Calculated properties

Cs4Cl3F (space group Cmmm) was studied in r2SCAN+rVV10, where its EFG tensor eigenvalue V_zz for F equals -0.35 ×10²¹ V/m² and its η of the EFG at F equals 0.97.
Within r²SCAN, cubic Ir2Ag2O7 (space group No. 227) is found to have a theoretical energy gap including spin-orbit interaction of 0.00 eV.
monoclinic Pt5Ni (space group No. 12) was studied in r²SCAN, where its slope of ln(magnetic moment) vs. ln(volume) equals 1.18 and its hydrostatic bulk modulus equals 246 GPa.
Within r²SCAN, tetragonal Ac4LaN5 (space group No. 79) is found to have an energy above the convex hull of 0.0 meV atom⁻¹, a cohesive energy per atom of 5.54 eV atom⁻¹, a ρ of 8.88 g/cc and a formation energy with SOC of -1.349 eV atom⁻¹.
Within GGA-PBEsol, monoclinic Li8Se3SO16 (space group No. 3) is found to have a cell volume per atom of 11.7 Å³ per atom.
monoclinic Ag2N2C2SO (space group No. 6) was studied in r2SCAN+D3(BJ), where its electron effective mass m* equals 0.68 m₀.
Within SCAN, tetragonal SbAlP2 (space group No. 115) (P = 2 GPa) is found to have a density of states within about 0.2 eV of the Fermi energy of 0.335 states/eV per atom and an average Fermi velocity of 5.344 10⁵ m/s.
Within r²SCAN, rock-salt ZrN is found to have a λ_e-ph of 0.84, a partial λ of the lowest three phonon branches relative to λ_tot of 68 %, a superconducting T_c of 14 K, a T_c^aniso of 14 K, a Tc (McMillan) of 15 K and a Tc (Allen-Dynes) of 15 K. Experimentally, ZrN (Fm-3m) has an electron–phonon coupling constant of 0.627 (by McMillan's formula from the critical temperature) and a superconducting temperature of 10.7 K (B1, NaCl type).
Ca3Au7Ge4 (space group Imm2) was studied in r²SCAN, where its second-order elastic constant C11 equals 144 GPa, its second-order elastic constant C12 equals 69.2 GPa, its second-order elastic constant C13 equals 73.5 GPa, its second-order elastic constant C22 equals 108 GPa, its second-order elastic constant C23 equals 83.7 GPa and its second-order elastic constant C33 equals 103 GPa.
Within r²SCAN, triclinic AlSrSi5O2N7 (space group No. 1) is found to have an energy above the convex hull of 21 meV atom⁻¹, a cohesive energy per atom of 5.99 eV atom⁻¹ and a ρ of 3.27 g/cc.
orthorhombic Nb8BaO14 (space group No. 55) was studied in r²SCAN, where its energy above the convex hull equals 0.0 meV atom⁻¹, its cohesive energy per atom equals 6.83 eV atom⁻¹ and its ρ equals 6.39 g/cc.
trigonal Zn2Sr2O2TeS (space group No. 156) was studied in r²SCAN, where its Pugh's ductility index (B/G) equals 2.00, its speed of longitudinal sound waves equals 4.51 km/s, its speed of sound (transverse waves) equals 2.47 km/s, its average speed of sound equals 2.75 km/s, its θ_D equals 296 K and its theoretical minimum κ_L equals 0.68 W/(m·K).
orthorhombic ZnRb2Sb2Te5 (space group No. 62) was studied in HSEsol, where its enthalpy of formation equals -0.58 eV atom⁻¹.
Within r²SCAN, Sr2InNbO6 (space group P21/c) is found to have a hydrostatic bulk modulus of 159 GPa.
Within r²SCAN, orthorhombic HfTe (space group No. 62) is found to have a modulus of elasticity in shear of 53.8 GPa, a modulus of elasticity in tension of 136 GPa, a ν of 0.27, a ρ of 10.6 g/cc, a hydrostatic bulk modulus of 97.2 GPa and a universal anisotropy index A^U of 0.79.
Within r²SCAN, a cubic Cu2YMg(110) slab (space group No. 225) (4.6 Å thick film) is found to have a vacuum work function of 3.11 eV.
Within r2SCAN+rVV10, monoclinic SnAgSb2Te4 (space group No. 10) is found to have an occupied Te 5p band centre relative to E_F of -3.57 eV.
A Gd-for-Ca substitution in parawollastonite (CaSiO3) (space group No. 14) (Wyck. 4e, frac. coords [0.03, 0.12, 0.25]) was studied in r2SCAN with HSE06 band edges, where its N_unpaired (excluding 4f, q = +1) equals 0.00, its N_unpaired (excluding 4f, q = 0) equals 1 and its N_unpaired (excluding 4f, q = -1) equals 0.00.
Within r2SCAN+rVV10 with HSE06 band edges, the hexagonal Ca5P3O12F (11-20)/rhombohedral InSe (0001) interface is found to have a valence band offset E_v(film) − E_v(substrate) of -1.67 eV and a conduction band offset E_c(film) − E_c(substrate) of 4.75 eV.
orthorhombic SnBeN2 (space group No. 33) was studied in r²SCAN, where its bulk modulus B_0 equals 169 GPa.
Within PET-OMat-S (machine-learned potential), trigonal W3Ti3CN5 (space group No. 156) is found to have a cell volume per atom of 10.0 Å³ per atom.
Within r2SCAN+U, rhombohedral Ba2NiB2O6 (space group No. 166) is found to have a mean Bader charge on barium atoms of 1.60 e, a mean Bader charge on nickel atoms of 1.41 e, a mean Bader charge on boron atoms of 2.38 e and a mean Bader charge on oxygen atoms of -1.56 e.
monoclinic PaPdI6 (space group No. 12) was studied in HSE, where its theoretical band gap E_g equals 1.31 eV.
Within r²SCAN, orthorhombic Sc3O2F5 (space group No. 62) is found to have a mean on-site interatomic force constant (IFC) for Sc of 264 N/m, a mean on-site interatomic force constant (IFC) for O of 222 N/m and a mean on-site interatomic force constant (IFC) for F of 122 N/m.
rhombohedral Co2Fe5 (space group No. 166) was studied in r²SCAN, where its modulus of elasticity in shear equals 109 GPa, its modulus of elasticity in tension equals 276 GPa, its ν equals 0.27, its ρ equals 8.19 g/cc, its hydrostatic bulk modulus equals 196 GPa and its universal anisotropy index A^U equals 0.48.
Within r²SCAN, Sc4CuGaAl2 (space group R-3m) is found to have a resistivity–mean free path product along the worst axis of 18.7 ×10⁻¹⁶ Ω m².
orthorhombic In2Au3Sr2 (space group No. 63) was studied in r²SCAN, where its EFG tensor eigenvalue V_zz for In equals 6.97 ×10²¹ V/m², its η of the EFG at In equals 0.57, its magnitude of the In quadrupole coupling constant equals 130 MHz and its highest nuclear quadrupole resonance frequency of indium equals 21.1 MHz.
RbGaIn2Cl6 (space group R3) was studied in DD-r2SCANH, where its theoretical smallest valence-to-conduction band gap at the same k-point equals 5.056 eV.
orthorhombic Mo6Ta (space group No. 69) was studied in mBEEF, where its density of states within about 0.2 eV of the Fermi energy equals 0.496 states/eV per atom.
Within r²SCAN, LaYPd4Ga2 (space group P-6m2) is found to have a DOS(E_F) of 0.48 per eV per atom.
Within r²SCAN, Cs2NaSnOF5 (space group I4mm) is found to have a theoretical minimum vertical gap between the valence and conduction bands of 3.54 eV and a theoretical energy gap including spin-orbit interaction of 3.54 eV.
orthorhombic ScAgCaS3 (space group No. 63) was studied in r²SCAN, where its splitting of the top two valence bands equals 0.00 eV.